HSE06 hybrid DFT predicts that a boron-on-dysprosium substitution in bixbyite dysprosium oxide (site at 0 0 0, multiplicity 8, Wyckoff letter a) (remark: 4f levels left out) has a transition level ε(+4/+3) measured from the VBM of 0.68 eV, a transition level ε(+4/+3) measured down from the CBM of 4.80 eV, a transition level ε(+1/0) measured from the VBM of 0.96 eV, a transition level ε(+1/0) measured down from the CBM of 4.52 eV, a transition level ε(0/−1) measured from the VBM of 5.11 eV and a transition level ε(0/−1) measured down from the CBM of 0.37 eV. r2SCAN+rVV10 gives LiAgGa2Te4 [I-4] a me* (DOS) of 0.17 m_e, a CB effective density of states at room temperature of 1.8e+18 cm⁻³, an energy of the next conduction band above the lowest one of 0.77 eV, an effective mass of holes of 0.58 m_e, a valence band DOS mass of 0.64 m_e and a valence band effective density of states Nv at room temperature of 1.3e+19 cm⁻³. r2SCAN meta-GGA predicts that Rb2NbO3F [#107] has a CBM effective mass of 0.48 m_e. GGA-PBEsol predicts that Na2SiTeO6 [#146] has an atomic volume of 11.5 Å^3/atom. r2SCAN+rVV10 gives a C2/m Pt3Si(10-1)/Fd-3m MgAl2O4(110) stack (remark: this method failed a lab check: work of separation) an interfacial work of separation of 1.58 J m-2. r2SCAN meta-GGA predicts that MgNbNiIr [#216] has an atomic volume of 14.9 Å^3/atom. r2SCAN meta-GGA gives La6Mg5Ga [#65] an electric field gradient Vzz at Ga of -0.83 ×10²¹ V/m², a quadrupole asymmetry parameter for gallium of 0.53, an unsigned quadrupole coupling constant (QCC) of Ga of 3.44 MHz and a highest NQR transition frequency for Ga of 1.80 MHz. r2SCAN meta-GGA predicts that Ti3MnPd2Al3 [#189] has a μ_Ti of 0.21 μ_B, a μ_Mn of -0.35 μ_B and a μ_Pd of 0.04 μ_B. r2SCAN+SOC gives holes in Sr2Nb2O7 [Cmcm] a Seebeck coefficient at room temperature and a carrier concentration of 1e+18 cm⁻³ of 715 μV/K, a Seebeck coefficient at room temperature and a carrier concentration of 1e+19 cm⁻³ of 517 μV/K, a Seebeck coefficient at room temperature and a carrier concentration of 1e+20 cm⁻³ of 318 μV/K and a Seebeck coefficient at room temperature and a carrier concentration of 1e+21 cm⁻³ of 119 μV/K. vdW-DF2 predicts that Sc2MnCuSi4 [#38] has a density of states within about 0.2 eV of the Fermi energy of 0.504 states/eV per atom. PET-OMAD-S (machine-learned potential) gives Pb4SnSTe4 [R-3m] a lowest optical phonon frequency at Γ (imaginary shown as negative) of 31.15 cm-1. r2SCAN+rVV10 gives C10H13NO [#4] a Bader volume averaged over C sites of 10.1 Å³, a Bader volume averaged over H sites of 6.5 Å³, a Bader volume averaged over O sites of 16.6 Å³ and a Bader volume averaged over N sites of 13.1 Å³. HSE06 hybrid DFT predicts that C13H12Br2N2Zn [#2] has a theoretical band gap of 2.50 eV. r2SCAN meta-GGA predicts that CaBi2Ta2O9 [Cmc21] has a na of 2.269, an index of refraction for b-polarized light of 2.293 and a refractive index nc (E ∥ c) of 2.275. r2SCAN+rVV10 with HSE06 band edges gives N on S's site in Ge8Se7S [P-1] (in the growth that favours it most) (remark: further charges may be stable) a defect formation energy E^f for a mid-gap Fermi level of 1.78 eV. r2SCAN meta-GGA predicts that Na3TmBi2S6 [C2/m] has a CBM effective mass of 0.58 m_e. HSE06+SOC predicts that hole carriers in Pb6S5 [#12] has a maximum power factor per unit relaxation time (PF/τ) at room temperature of 8.5 ×10¹⁰ W/(m K² s), a maximum power factor per unit relaxation time (PF/τ) at 600 K of 19 ×10¹⁰ W/(m K² s) and a maximum power factor per unit relaxation time (PF/τ) at 900 K of 20 ×10¹⁰ W/(m K² s). r2SCAN shifted to the HSE06 gap gives LiPdO2 [P-1] a refractive index at 589 nm in a direction 8° from the b axis of 2.63, a refractive index n at 23° from [100] (λ = 589 nm) of 2.83 and a refractive index (589 nm, 11° from c) of 3.91. HSE06 hybrid DFT gives alpha-PbO [P4/nmm] a theoretical Eg (direct) of 3.23 eV, a theoretical E_gap with SO coupling of 1.84 eV and a theoretical direct band gap with SOC of 3.04 eV. Measurements on PbO (P4/nmm) find a smallest direct gap of 2.84 eV (300 K, optical absorption) and a band gap of 1.9 eV (tetragonal alpha-PbO, optical measurement). r2SCAN meta-GGA predicts that SrTaAsO6 [#149] (for T = 600 K) has a cubic anharmonic force as a percentage of the harmonic force at classical thermal displacements of 18, a four-phonon percentage of the total scattering rate of heat-carrying phonons of 11 and a percentage of lattice thermal conductivity from wave-like tunnelling of 14. r2SCAN meta-GGA predicts that Sc2Zn2In [#65] has a mean Bader effective charge QB of Sc of 1.44 e, a mean Bader effective charge QB of Zn of -0.87 e and a mean Bader effective charge QB of In of -1.14 e. r2SCAN meta-GGA predicts that a (3 1 -3)-oriented Li5Mg2Ag5 surface [#12] has a work function φ of 3.57 eV. r2SCAN meta-GGA gives CaAg4Ga2 [#166] a Bader volume averaged over Ca sites of 14.6 Å³, a Bader volume averaged over Ag sites of 20.5 Å³ and a Bader volume averaged over Ga sites of 20.6 Å³. rVV10 predicts that C2H6Cl2SO [P21] has a theoretical direct band gap of 2.323 eV.